Calculated properties

Compound; Symmetry; Case; Method; Remark; Result; measured
rorisite (calcium fluorochloride); #129; -; r²SCAN; -; net magnetic moment 0.00 μB per atom; -
ordered Hf0.5Zr0.5Si; #11; -; r²SCAN; -; "reflectance (450 nm) 44 %; reflectance (550 nm) 48 %; reflectance (633 nm) 53 %; reflectance (650 nm) 53 %"; -
spinel zinc ferrite; -; at 600 K; r2SCAN+U; -; "median free path (heat carriers) 67 nm; median speed (heat carriers) 3.5 km/s; median lifetime (heat carriers) 19 ps"; -
AgCdInS3; C2221; -; HSE06+D3; -; "calculated least direct gap 1.70 eV; calculated band gap with spin-orbit coupling 1.69 eV; density 4.98 g/cm³; energy above competing phases 2 meV/atom"; -
GaCrCl2F; #123; -; r2SCAN+U shifted to the HSE06 gap; -; "refractive index at long wavelengths 2.04; electronic permittivity 4.15; refractive index at 589 nm 2.14; birefringence at long wavelengths 0.179; birefringence at 589 nm 0.283; onset of direct absorption at 1 per μm 2.96 eV"; -
PbNpOsO6; P-31c; -; r2SCAN+U; -; net magnetic moment 0.00 μB per atom; -
PbPd2Pa2S6; P-1; -; r2SCAN + spin-orbit coupling; -; "valence spin splitting 0.00 meV; valence spin splitting coefficient α 0.00 eV Å; conduction spin splitting 0.00 meV; conduction spin splitting coefficient α 0.00 eV Å"; -
ordered Pd3Ga0.5Al0.5; #123; -; r²SCAN; -; "shear modulus 48.3 GPa; Young's modulus 133 GPa; Poisson ratio 0.38; density 10.5 g/cm³; hydrostatic bulk modulus 179 GPa; universal anisotropy index 2.1"; -
CaAu8In2; #12; -; r²SCAN; -; "elastic constant (C44) 26.9 GPa; elastic constant (C55) 12.2 GPa; elastic constant (C66) 22.0 GPa; elastic constant (C15) 5.6 GPa; elastic constant (C25) 2.6 GPa; elastic constant (C35) 1.4 GPa"; -
Hf2CB; #141; -; SevenNet-l3i5 (machine-learned potential); -; bulk modulus 215 GPa; -
glassy 60ZrO2·17.6Bi2O3·22.4TiO2; -; -; r2SCAN+rVV10; "a learned potential made the glass; this method failed its lab check; its conductivities tend to be low"; "Allen-Feldman thermal conductivity (100 K) 0.377 W/(m K); Allen-Feldman thermal conductivity (150 K) 0.539 W/(m K); Allen-Feldman thermal conductivity (200 K) 0.657 W/(m K); Allen-Feldman thermal conductivity (250 K) 0.740 W/(m K); Allen-Feldman thermal conductivity (400 K) 0.870 W/(m K); Allen-Feldman thermal conductivity (500 K) 0.909 W/(m K)"; -
Pd6Cu5Ge; Cmmm; -; GGA-PBEsol; -; volume 13.1 Å³ per atom; -
HgGeS; #156; free carriers (electrons); HSE06 + spin-orbit coupling; -; "Seebeck coefficient at 600 K (doping 1e+18 per cm³) -514 μV/K; Seebeck coefficient at 600 K (doping 1e+19 per cm³) -318 μV/K; Seebeck coefficient at 600 K (doping 1e+20 per cm³) -139 μV/K; Seebeck coefficient at 600 K (doping 1e+21 per cm³) -46 μV/K"; -
LiPS; #11; -; vdW-DF2; -; bulk modulus 31 GPa; -
Ca2PtSn2; C2/m; -; r²SCAN; -; formation energy -0.89 eV per atom; -
3R-molybdenum disulfide; #160; +2% uniaxial strain along [1-100]; GFN1-xTB (tight binding); "doubtful: it relaxed to a cell whose proportions differ from the given one's by over 8%; without LO-TO splitting"; highest zone-center phonon frequency 399 cm⁻¹; unstrained MoS2 (P63/mmc): highest zone-centre phonon 470 cm⁻¹ (300 K, infrared reflectivity)
Cu3AsSe3S; Cm; (20-1) surface, ending in AsSe2 over Cu and, on the other side, ending in Cu2SeS over Cu; r²SCAN; -; "mean surface energy 0.31 J/m²; mean tensile surface stress averaged over directions 0.5 N/m"; -
MgBeNH; #166; -; rev-vdW-DF2; -; volume 8.8 Å³ per atom; -
PbMn2SnO8; Cmmm; -; r2SCAN+U; -; formation energy -1.60 eV per atom; -
LaRu4B4; #86; -; r²SCAN; -; "quadrupole coupling size (Ru) 75.3 MHz; highest NQR line (Ru) 21.5 MHz; field gradient Vzz (B) 1.25 ×10²¹ V/m²; field gradient's asymmetry (B) 0.46; quadrupole coupling size (B) 1.23 MHz; highest NQR line (B) 0.636 MHz"; -
Ti4Ir3Cu; #69; -; r²SCAN; -; "interband ε2 (0.5 eV) 62; interband ε2 (0.75 eV) 54; interband ε2 (1 eV) 46; interband ε2 (1.25 eV) 36; interband ε2 (1.5 eV) 27; interband ε2 (2 eV) 18"; -
yttrium fluoride; #63; free carriers (electrons); r2SCAN + spin-orbit coupling; -; "Seebeck coefficient at 600 K (doping 1e+18 per cm³) -650 μV/K; Seebeck coefficient at 600 K (doping 1e+19 per cm³) -452 μV/K; Seebeck coefficient at 600 K (doping 1e+20 per cm³) -260 μV/K; Seebeck coefficient at 600 K (doping 1e+21 per cm³) -111 μV/K"; -
Ti6C2N; #12; -; r²SCAN; -; "density 4.64 g/cm³; energy above competing phases 37 meV/atom; cohesive energy 6.30 eV/atom; states at Fermi level 0.85 per eV per atom"; -
Ba3Sr7Ca2; #65; -; r²SCAN; -; formation energy 0.05 eV per atom; -
LiNbO3-type zinc metagermanate; #161; Cr incorporated on the Zn sublattice; r2SCAN with HSE06 band edges; further charges may be stable; "zero phonon line (electron capture at charge +2) 2.61 eV; relaxation energy (electron capture at charge +2) 0.94 eV; mean phonon energy (electron capture at charge +2) 75 meV; lower bound on the Huang Rhys factor (electron capture at charge +2) 12.6; classical barrier to nonradiative capture (electron capture at charge +2) 0.73 eV; emission peak if radiative (electron capture at charge +2) 1.66 eV"; -
barium triselenide; #113; -; r²SCAN; -; calculated band gap 1.33 eV; band gap 1.6 eV (powder, optical absorption edge)
HgBeTe2; #122; -; r2SCAN+rVV10; -; calculated band gap 1.46 eV; -
glassy (In2O3)0.681(ZnO)0.319; -; -; r2SCAN+rVV10; "a learned potential made the glass; this method failed its lab check; its conductivities tend to be low"; "Allen-Feldman thermal conductivity (100 K) 0.469 W/(m K); Allen-Feldman thermal conductivity (150 K) 0.612 W/(m K); Allen-Feldman thermal conductivity (200 K) 0.710 W/(m K); Allen-Feldman thermal conductivity (250 K) 0.775 W/(m K); Allen-Feldman thermal conductivity (400 K) 0.872 W/(m K); Allen-Feldman thermal conductivity (500 K) 0.900 W/(m K)"; -
dicalcium germanide; #62; on the r2SCAN structure; CAM-B3LYP; -; calculated band gap 3.03 eV; -
Ti2GaAl5; Pbam; -; r²SCAN; metallic, and in good metals electrons carry most of the heat; "bulk over shear modulus 1.56; longitudinal sound speed 7.28 km/s; transverse sound speed 4.28 km/s; mean sound speed 4.75 km/s; Debye temperature 568 K; minimum lattice thermal conductivity 1.4 W/(m K)"; -
FeTi6N4; Cmcm; -; r²SCAN; metallic, and in good metals electrons carry most of the heat; "bulk over shear modulus 1.56; longitudinal sound speed 9.01 km/s; transverse sound speed 5.29 km/s; mean sound speed 5.87 km/s; Debye temperature 789 K; minimum lattice thermal conductivity 2.2 W/(m K)"; -
C14H17ClN2; #2; -; r2SCAN+rVV10; -; "shear modulus 6.1 GPa; Young's modulus 15.8 GPa; Poisson ratio 0.31; density 1.36 g/cm³; hydrostatic bulk modulus 13.1 GPa; universal anisotropy index 2.2"; -